First-principles data

Within r2SCAN+rVV10, CoZrGe2 (P4/nmm, no. 129) is found to have a V/N of 16.0 Å³/atom.
Fe4ScSi2 (Pnnm, no. 58) was studied in r²SCAN, where its V/N equals 13.2 Å³/atom.
Ga2SrAs2O7 (R32, no. 155) was studied in r²SCAN, where its V/N equals 16.2 Å³/atom.
NiIrPt (P3m1, no. 156) was studied in SevenNet-0 (machine-learned potential), where its V/N equals 13.9 Å³/atom.
vanadium(II) bromide (P-3m1, no. 164) was studied in r2SCAN+U+rVV10, where its V/N equals 25.6 Å³/atom.
Within r²SCAN, ZrHfSr2O6 (P21/c, no. 14) is found to have a V/N of 13.8 Å³/atom.
Within r²SCAN, GaZn7 (Fm-3m, no. 225) is found to have a V/N of 14.7 Å³/atom.
Within r2SCAN+U, TiFe2Li3O6 (P-1, no. 2) is found to have a V/N of 9.2 Å³/atom.
Within r2SCAN+U, a random alloy of BaCr0.25Co0.75P2O7 (P-1) is found to have a V/N of 13.2 Å³/atom.
Within rev-vdW-DF2, lanthanum oxyiodide (P4/nmm, no. 129) is found to have a V/N of 26.2 Å³/atom. In experiments on it, the volume is 26.12 Å³/atom (diffraction).
Within r²SCAN, Zn3MgSc2 (P4/mmm, no. 123) is found to have a V/N of 18.1 Å³/atom.
Ac2MgHfS6 (P21/c) was studied in r²SCAN, where its V/N equals 23.8 Å³/atom.
Y5Se2S5 (C2/m, no. 12) was studied in r²SCAN, where its V/N equals 23.8 Å³/atom.
Within r2SCAN+U, InV2O5 (Cmcm) is found to have a V/N of 12.1 Å³/atom.
Within r2SCAN+rVV10, Ba2BiMnTe5 (Cmc21) is found to have a V/N of 35.6 Å³/atom.
tungsten trioxide (P63/mcm, no. 193) was studied in r²SCAN, where its V/N equals 15.0 Å³/atom. Experiment gives WO3 (P21/c) a volume of 13.22 Å³/atom (diffraction).
C16H20MnN2O18 (P-1, no. 2) was studied in r2SCAN+U+rVV10, where its V/N equals 9.2 Å³/atom.
Within r²SCAN, cubic perovskite RbZnF3 (Pm-3m) is found to have a V/N of 13.9 Å³/atom. In the lab, RbZnF3 (P63/mmc) shows a volume of 14.50 Å³/atom (diffraction).
Within r2SCAN+rVV10, Ga2Sr2Ba (Cmc21, no. 36) is found to have a V/N of 38.0 Å³/atom.
Within HSE06, CsCl-type LaAg (Pm-3m) is found to have a V/N of 28.4 Å³/atom. Experiment gives it a volume of 26.58 Å³/atom (diffraction).
ZrY2As3 (I4/mmm, no. 139) was studied in r²SCAN, where its V/N equals 23.0 Å³/atom.
Within r²SCAN, BiPd2BaAs (P21/m, no. 11) is found to have a V/N of 23.9 Å³/atom.
SC16 aluminum arsenide was studied in PBEsol, where its V/N equals 20.9 Å³/atom. Experimentally, AlAs (F-43m) has a volume of 22.67 Å³/atom (diffraction).
TaHf3C2N2 (P4/mmm, no. 123) was studied in MS0, where its V/N equals 11.5 Å³/atom.
Within r²SCAN, Pd9Cr2Te (P4/mmm, no. 123) is found to have a V/N of 15.4 Å³/atom.
Pb7O4(BO3)Br3 (C2/c) was studied in r2SCAN+rVV10, where its V/N equals 21.0 Å³/atom. Experimentally, Pb7O4(BO3)Br3 (C2/c) has a volume of 21.17 Å³/atom (293 K, diffraction).
Within r²SCAN, LuAcS3 (Cmcm, no. 63) is found to have a V/N of 24.8 Å³/atom.
SnHgSe2 (P3m1, no. 156) was studied in r2SCAN+rVV10, where its V/N equals 28.4 Å³/atom.
W9Nb (Cmmm, no. 65) was studied in r²SCAN, where its V/N equals 16.1 Å³/atom.
delafossite silver indium oxide (R-3m, no. 166) (-1.2% uniaxial strain along [1-100]) was studied in PBEsol, where its V/N equals 14.6 Å³/atom. In experiments on unstrained AgInO2 (R-3m), the volume is 14.63 Å³/atom (diffraction).
Ga5Si (C2/c) was studied in r²SCAN, where its V/N equals 19.0 Å³/atom.
Within r²SCAN, Pt3Pd4Cr2 (C2/m, no. 12) is found to have a V/N of 14.8 Å³/atom.